Computed values

We ran AM05 on 2H-S$_{2}$Sn (P$\bar{3}$m1) (remark: it relaxed far from the starting structure; from a calculation that gave no moduli) and found that its elastic tensor component C$_{11}$ is 73.1 GPa, its elastic tensor component C$_{12}$ is 18.1 GPa, its elastic tensor component C$_{13}$ is 0.6 GPa, its elastic tensor component C$_{33}$ is 0.3 GPa, its elastic tensor component C$_{44}$ is 0.2 GPa and its elastic tensor component C$_{66}$ is 27.5 GPa. Experiment gives it a C33 of 39 GPa (2H (also labelled 1T), trigonal berndtite, single crystal, 295 K, rho*v_L^2 from time-domain Brillouin scattering velocity).
When BaCs$_{2}$O$_{7}$Ta$_{2}$ (I4/mmm) is calculated with DFT (r2SCAN), the Cs 5p orbital occupancy per atom is 5.9, the VBM-referenced center of mass of the occupied Cs 5p partial DOS is -7.09 eV, the Ba 5p orbital occupancy per atom is 5.9, the VBM-referenced center of mass of the occupied Ba 5p partial DOS is -10.12 eV, the Ta 5d orbital occupancy per atom is 2.4 and the VBM-referenced center of mass of the occupied Ta 5d partial DOS is -3.38 eV.
When Pd$_{12}$TaY$_{3}$ (P4/mmm) is calculated with DFT (r2SCAN), the average Bader charge of Y is 1.72 e, the average Bader charge of Ta is 1.61 e and the average Bader charge of Pd is -0.57 e.
We ran DFT (r2SCAN) on PuRh$_{3}$ (Pm$\bar{3}$m) and found that its atomic volume is 16.2 Å^3/atom. Experimentally, it has a volume of 16.11 Å³/atom (diffraction).
When a S vacancy defect in α-AgS$_{2}$Sb (C2/c) (site 8f at 0.14 0.15 0.7, in the growth that favours it most) is calculated with r2SCAN with HSE06 band edges (remark: further charges may be stable), the formation energy (charge +2, Fermi level at VBM) is -0.52 eV, the formation energy (charge +1, Fermi level at VBM) is 0.40 eV and the formation energy (charge 0, Fermi level at VBM) is 0.91 eV.
We ran DFT (LDA) on Pt2PdNi4 (C2/m) (spins ferromagnetic) and found that its DOS near E$_{F}$ (about ±0.4 eV) is 1.586 states/eV per atom, its spin polarization around the Fermi energy is -42.35 % and its largest local magnetic moment (spin contribution) is 0.716 μ_B.
We ran r2SCAN + spin-orbit coupling on hole carriers in CdCu$_{2}$GeS$_{2}$Se$_{2}$ (Fmm2) (remark: The undoped crystal's own electrons and holes change the coefficient by 10 μV/K or more up to 10¹⁸ per cm³ at 600 K and up to 10¹⁹ at 900 K, and the second set's often at heavier doping and lower temperature too. Those values, of which some even have their sign reversed, hang on the gap, and on giving electrons and holes the same relaxation time. r2SCAN usually makes a gap too narrow. HSE06 gives these bands a gap of 1.19 eV) and found that its maximum PF/τ at 300 K is 16 ×10¹⁰ W/(m K² s), its maximum PF/τ at 600 K is 49 ×10¹⁰ W/(m K² s) and its maximum PF/τ at 900 K is 76 ×10¹⁰ W/(m K² s).
We ran r2SCAN+rVV10 on amorphous Hf77Si15Zr8 oxynitride with 22% N (remark: a learned potential made the glass) and found that its mass density is 8.13 g/cm³.
When Cl$_{6}$LiPuTl (P$\bar{3}$1c) is calculated with r2SCAN+rVV10 shifted to the HSE06 gap, the calculated optical absorption onset relative to E$_{g}$ is 0.20 eV, the direct-transition absorption onset at α = 10 × 10⁴ cm⁻¹ is 4.48 eV, the absorption coefficient at 589 nm from direct transitions is 3.2 per μm and the ideal solar conversion efficiency of a 0.5 micron thick PV cell without phonon-assisted absorption is 19.1 %.
We ran hybrid DFT (HSE06) on F$_{4}$In$_{2}$Pb (I4/mmm) and found that its calculated E$_{gap}$ is 1.21 eV.
When RbBa2(N3)5 (P2/c) is calculated with hybrid DFT (HSE06), the electronic dielectric constant is 2.91, the real part of the refractive index is 1.71, the birefringence is 0.119, the reflectivity below the band gap is 0.068 and the electronic polarizability is 26.8 Å³ per formula unit.
When V4SiTe8 (F-43m) is calculated with DFT (r2SCAN) (remark: doubtful), the atomic volume is 26.6 Å^3/atom.